Computed values

Crystal & Symmetry & Case & Functional & Remark & Result \\
\hline
orthorhombic RuV3 & Cmcm, #63 & - & r2SCAN & - & width of hyperbolic range 0.00 eV; mean interband ε2 from 800 to 2500 nm 58 \\
rhombohedral MoAgBr6 & R-3, #148 & - & HSE06 & In HSE06's run a moment on Mo fell from 1.90 to 1.03 μB. In many like cases that we examined, a state that kept its moment lay lower in HSE06, so this gap may be a higher state's, and far off & sizes of the largest moments within atomic spheres (Mo) 1.03 μB \\
CaZn2Sn2 & P4/nmm & - & r2SCAN & - & states at the Fermi level 0.20 per eV per atom \\
orthorhombic In2AgY2 & Amm2, #38 & - & r2SCAN & - & permittivity at 633 nm (ε1) 0.43; permittivity at 633 nm (ε2) 16 \\
monoclinic YKGeS3 & P2_1/m, #11 & - & r2SCAN+rVV10 & - & electrons per atom (filled shells, K 3p) 6.0; band centre from the valence band top (filled shells, K 3p) -13.80 eV; electrons per atom (filled shells, Y 4d) 1.8; electrons per atom (filled shells, Ge 4s) 1.6; band centre from the valence band top (filled shells, Ge 4s) -7.25 eV; electrons per atom (filled shells, Ge 4p) 2.1 \\
cubic InRuNb6 & Pm-3, #200 & - & r2SCAN & - & permittivity at 633 nm (ε1) -12; permittivity at 633 nm (ε2) 31 \\
melt-quenched amorphous 33BaO·33SiO2·24.2ZrO2·9.9La2O3 & - & - & r2SCAN+rVV10 & a learned potential made the glass & mean Born charge (Ba) 2.73 e; mean Born charge (La) 3.97 e; mean Born charge (O) -2.17 e; mean Born charge (Si) 3.13 e; mean Born charge (Zr) 4.57 e \\
Ag6Ga2Al3 & R-3m & - & r2SCAN & - & field gradient Vzz (Ga) -3.70 ×10²¹ V/m²; field gradient's asymmetry (Ga) 0.00; quadrupole coupling size (Ga) 15.3 MHz; highest NQR line (Ga) 7.64 MHz \\
ThZrSe2S2 & P21/m & - & r2SCAN+rVV10 & - & volume 26 Å³ per atom \\
monoclinic Mg2NaKSi4O10F2 & C2/m, #12 & - & r2SCAN & - & density 2.90 g/cm³; energy above competing phases -30 meV/atom; cohesive energy 5.79 eV/atom \\
monoclinic AlZnCa & C2/m, #12 & gold on the zinc site, sublattice concentration 1/12 & BEEF-vdW & doubtful: it includes the strain energy of another functional's geometry & substitution energy -0.9 eV \\
Ag2TeS3 & Cc & - & r2SCAN+rVV10 & - & shear modulus 12 GPa; Young's modulus 32 GPa \\
tetragonal MoNb2O6 & P4_2/mnm, #136 & - & r2SCAN & - & formation energy -2.6 eV per atom \\
tetragonal AlIn8 & I4/mmm, #139 & - & mBEEF & doubtful & density of states within about 0.2 eV of the Fermi level 0.475 states/eV per atom \\
monoclinic Bi3O4Cl & C2/c, #15 & p-type transport & HSE06 + spin-orbit coupling & - & Seebeck coefficient at 600 K (doping 1e+18 per cm³) 737 μV/K; Seebeck coefficient at 600 K (doping 1e+19 per cm³) 539 μV/K; Seebeck coefficient at 600 K (doping 1e+20 per cm³) 340 μV/K; Seebeck coefficient at 600 K (doping 1e+21 per cm³) 139 μV/K \\
orthorhombic WCa3O5Cl2 & Pnma, #62 & - & r2SCAN & - & cohesive energy with spin-orbit coupling 5.73 eV/atom \\
CaMg2Bi2 & P-3m1 & holes & HSE06 + spin-orbit coupling & - & Seebeck coefficient at 900 K (doping 1e+18 per cm³) 36 μV/K; Seebeck coefficient at 900 K (doping 1e+19 per cm³) 287 μV/K; Seebeck coefficient at 900 K (doping 1e+20 per cm³) 154 μV/K \\
orthorhombic CuRhMn2 & Pmm2, #25 & - & r2SCAN & - & magnetisation 0.004 T; spin polarisation at Fermi level 7 % \\
Ca2Fe2Si2C & C2/m & - & r2SCAN & - & field gradient Vzz (Si) 4.35 ×10²¹ V/m²; field gradient's asymmetry (Si) 0.58; field gradient Vzz (C) -3.38 ×10²¹ V/m²; field gradient's asymmetry (C) 0.32 \\
monoclinic Mn2La2Ge2N & C2/m, #12 & - & r2SCAN & - & shear modulus 52.8 GPa; Young's modulus 130 GPa; Poisson ratio 0.23; density 6.62 g/cm³; hydrostatic bulk modulus 80.2 GPa; universal anisotropy index 0.51 \\
monoclinic IrCoSr3O6 & C2/c, #15 & - & r2SCAN+U & - & energy above hull 0.0 meV/atom; density 6.80 g/cm³; formation energy with spin-orbit coupling -2.285 eV/atom \\
triclinic In4Au7Pd & P-1, #2 & - & r2SCAN & - & electrons per atom (filled shells, Pd 4d) 9.4; band centre from the Fermi level (filled shells, Pd 4d) -3.02 eV; electrons per atom (filled shells, Au 5d) 9.7; band centre from the Fermi level (filled shells, Au 5d) -4.61 eV; electrons per atom (filled shells, In 5s) 1.3; band centre from the Fermi level (filled shells, In 5s) -5.68 eV \\
monoclinic ZnMgPN3 & Cc, #9 & - & a hybrid's calculation of manganese's light (HSE06 ΔSCF on r2SCAN+U's structure, scaled to measurement) & - & energy of Mn²⁺'s emission 1.77 eV \\
C2ZnN2 & I-42d & on the lattice of C2HgN2 & r2SCAN+D3(BJ) & - & mean electron effective mass 3.59 electron masses \\
hexagonal ZrScN & P-6m2, #187 & - & HSE12s & - & volume 16 Å³ per atom \\
orthorhombic In2Ag7Mg2 & Imm2, #44 & - & r2SCAN & - & formation energy -0.1 eV per atom \\
monoclinic Fe7Ba7F34 & C2/m, #12 & - & r2SCAN+U & - & electrons per atom (filled shells, Ba 5p) 6.0; band centre from the valence band top (filled shells, Ba 5p) -11.72 eV; electrons per atom (filled shells, Fe 3d) 5.6; band centre from the valence band top (filled shells, Fe 3d) -7.04 eV; electrons per atom (filled shells, F 2p) 5.7; band centre from the valence band top (filled shells, F 2p) -4.77 eV \\
wollastonite (monocalcium silicate) & P-1, #2 & p-type transport & HSE06 + spin-orbit coupling & The holes are so heavy that they may hop rather than move in bands, which the calculation assumes & highest power factor over relaxation time (300 K) 4.3 ×10¹⁰ W/(m K² s); highest power factor over relaxation time (600 K) 5.7 ×10¹⁰ W/(m K² s); highest power factor over relaxation time (900 K) 6.6 ×10¹⁰ W/(m K² s) \\
monoclinic CuCaO2 & P2_1/c, #14 & - & r2SCAN shifted to the HSE06 gap & - & onset of direct absorption at 1 per μm 3.48 eV; computed onset above band gap 0.08 eV; onset of direct absorption at 10 per μm 3.53 eV; direct absorption at 589 nm 0.00 per μm; efficiency of an ideal solar cell 0.5 μm thick by direct absorption 1.4 % \\
orthorhombic MoTa3 & Cmmm, #65 & - & r2SCAN & - & formation energy -0.1 eV per atom \\
Bi2FeAlO6 & R3 & - & r2SCAN+U and HSE06 & - & static dielectric constant 45 \\
Rb2Pb2AsP & P3m1 & - & r2SCAN+rVV10 & - & mean electron effective mass 0.25 electron masses \\